{"formula": "Li4Al2SbTe2I3", "sg": "P-4m2", "xc": "HSE06", "computed E_g [eV]": 2.20}
{"formula": "MgCr3O(PO4)3", "sg": "P21/m", "xc": "HSE06", "computed smallest direct gap [eV]": 3.40}
{"formula": "Ba5P4", "sg": "Cmce", "case": "+3% biaxial strain in the (001) plane", "xc": "PBEsol", "cell volume per atom [Å3/atom]": 32.6, "measured": "unstrained Ba5P4 (Pnma): volume 32.10 Å³/atom (diffraction)"}
{"formula": "MgNi2O3", "sg": "Immm", "case": "at 300 K", "xc": "r2SCAN+U", "median mean free path of heat-carrying phonons [nm]": 320, "median speed of heat-carrying phonons [km/s]": 4.3, "median phonon scattering time for heat-carrying modes [ps]": 68}
{"formula": "ZnCoS2", "sg": "Pmc21", "case": "(010) slab", "xc": "r2SCAN", "surface ionization potential [eV]": 5.68}
{"formula": "Al6Te2Se3S", "sg": "P3m1", "case": "+1% biaxial strain in the (0001) plane", "xc": "rev-vdW-DF2", "orientationally averaged effective hole mass (harmonic average) [m0]": 0.378, "elastic strain energy [meV/atom]": 1.556, "average in-plane stress (tensile positive) [GPa]": 0.978}
{"formula": "Zr6Os7Al16", "sg": "Fm-3m", "xc": "r2SCAN", "mean Bader atomic volume of zirconium [Å3]": 16.2, "mean Bader atomic volume of osmium [Å3]": 36.5, "mean Bader atomic volume of aluminum [Å3]": 7.2}
{"formula": "Al2SbBi", "case": "(110) film, about 9 Å thick, with As for the outermost Bi", "xc": "HISS", "CBM depth below vacuum [eV]": 4.01}
{"formula": "LiSi", "sg": "I41/a", "xc": "HSE06 with spin–orbit coupling", "intrinsic electrical conductivity in the a direction divided by the relaxation time at 300 K [×10¹⁸ per Ω m s]": 0.021, "intrinsic electrical conductivity in the a direction divided by the relaxation time at 600 K [×10¹⁸ per Ω m s]": 0.60, "intrinsic electrical conductivity in the a direction divided by the relaxation time at 900 K [×10¹⁸ per Ω m s]": 2.6, "σ_c/τ (undoped, 300 K) [×10¹⁸ per Ω m s]": 0.016, "σ_c/τ (undoped, 600 K) [×10¹⁸ per Ω m s]": 0.47, "σ_c/τ (undoped, 900 K) [×10¹⁸ per Ω m s]": 2.3}
{"formula": "ZrCo4B4", "sg": "P42/n", "xc": "r2SCAN", "worst-axis ρ_0λ [×10⁻¹⁶ Ω m²]": 67.5}
{"formula": "Hf5Mn4In", "sg": "P4/mmm", "xc": "r2SCAN", "cell volume per atom [Å3/atom]": 17.8}
{"formula": "Mg5RhAg4", "sg": "P4/mmm", "xc": "r2SCAN", "Rh 4d partial density of states at the Fermi level per eV per Rh atom": 0.37, "Ag 4d partial density of states at the Fermi level per eV per Ag atom": 0.030}
{"formula": "single-layer ZrS2/Cr (110)", "xc": "r2SCAN+rVV10 with HSE06 band edges", "remark": "the sheet didn't stay whole; this method failed a lab check: a barrier's change between two contacts, against spectra", "E_c − E_F at the interface [eV]": 0.669, "E_F − E_v at the interface [eV]": 1.32}
{"formula": "Co2CrGe", "sg": "Fm-3m", "xc": "r2SCAN", "incompressibility [GPa]": 222}
{"formula": "SiB2O5", "sg": "P3121", "xc": "r2SCAN", "shear modulus [GPa]": 36, "E [GPa]": 80}
{"formula": "C13H17BrCl2N2OPtS", "sg": "P-1", "xc": "HSE06", "computed E_g [eV]": 4.74}